Computed values

DFT-r2SCAN run on tetragonal GaAu5Ag (P4/mmm) finished: heat of formation = -0.07 eV/atom
TPSS run on TaCo2Al (Fm-3m) finished: DOS near E_F (about ±0.2 eV) = 0.238 states/eV per atom, ⟨v_F⟩ = 4.274 10⁵ m/s, spin polarization ratio near the Fermi energy = 98.94 %, largest atomic spin magnetic moment = 1.031 μ_B; vs experiment: ordered moment 0.75 μB (for Co)
RPA, on RPBE's structures run on tetragonal Al2AuBaGe (I4mm), (0 0 1)-oriented surface, sites: 1 finished: E_ads(H) from the RPA = -0.46 eV
HSE06 + SOC run on interface of GaAs with In0.4375Al0.5625P, (001) orientation, at the in-plane lattice constant of GaAs finished: valence band offset E_v(GaAs) − E_v(In0.4375Al0.5625P) = 0.803 eV, calculated bandgap of GaAs = 1.30 eV, calculated bandgap of In0.4375Al0.5625P = 2.18 eV
DFT-HSE06 run on barium tetragermanate-type BaSi4O9 (P321), terbium-for-barium substitution (Tb_Ba) (remark: 4f levels left out) finished: trap level E_t − E_v (+1/0) = 4.69 eV, trap depth E_c − E_t (+1/0) = 1.76 eV
r2SCAN+DMFT at 600 K with a fixed double counting run on monoclinic GaZnMn6Nb6Si4 (C2/m) finished: relative DMFT spectral weight of the magnetic ions at the poorer gap edge (taken as 0 for no gap or a gap set by a wide band) = 0.00 %
DFT-r2SCAN run on BaAl4O7 (C2/c) finished: 5p orbital population per Ba atom (occupied states) = 5.9, barium 5p band centre (filled states only, valence band top at zero) = -10.58 eV, 3p orbital population per Al atom (occupied states) = 0.7, aluminum 3p band centre (filled states only, valence band top at zero) = -3.70 eV, 2p orbital population per O atom (occupied states) = 5.3, oxygen 2p band centre (filled states only, valence band top at zero) = -2.71 eV
HSE06+BSE run on CsICl6 (R-3), -4.5% biaxial strain in the (0001) plane finished: binding energy of the first direct exciton = 1.419 eV, lowest dipole-allowed exciton energy = 2.302 eV, E_onset (α = 10 μm⁻¹) = 2.283 eV
DFT-HSE06 run on Ba2GaSe4 (P21/c) finished: volume = 31.2 Å³/atom
HSE06 + SOC run on rhombohedral zirconium disulfide (ZrS2) (R-3m) finished: thermopower S (undoped, T = 900 K) = -247 μV K⁻¹
DFT-PBEsol run on Mn5Te4 (I4/m) finished: density = 7.889 g/cm3, mean distance to the closest neighbouring atom = 2.519 angstrom, a = 9.233 angstrom, cell length c = 3.877 angstrom, mean bond length at the Mn site for 7-fold coordination = 2.574 angstrom
DFT-r2SCAN run on trigonal Pd2IrMg6 (P-3m1) finished: Ir 5d PDOS at E_F (states/eV/Ir atom) = 0.45, Pd 4d PDOS at E_F (states/eV/Pd atom) = 0.15
anisotropic Eliashberg theory in r2SCAN run on orthorhombic In3Cd2Li3 (Immm) finished: T_c (anisotropic Eliashberg, r2SCAN, any SOC correction included) = 0.7 K
the study of doping limits (r2SCAN, against HSE06's band edges) run on monoclinic AlSi29C29N (Cm) finished: n-type Fermi-level pinning position below the conduction band edge = 0.79 eV, p-type pinning level E_pin − E_VBM = 0.75 eV, lower of the n-type and p-type doping limits = 0.75 eV
r2SCAN+rVV10 run on orthorhombic CuBiSe2 (Pnma), (0 1 3)-oriented surface finished: specific surface energy = 0.43 J/m²
DFT-r2SCAN run on tetragonal SnAlPd2 (P4/mmm) finished: 5p orbital population per Sn atom (occupied states) = 2.6, DOS-weighted average of E − E_F over occupied Sn 5p states = -4.11 eV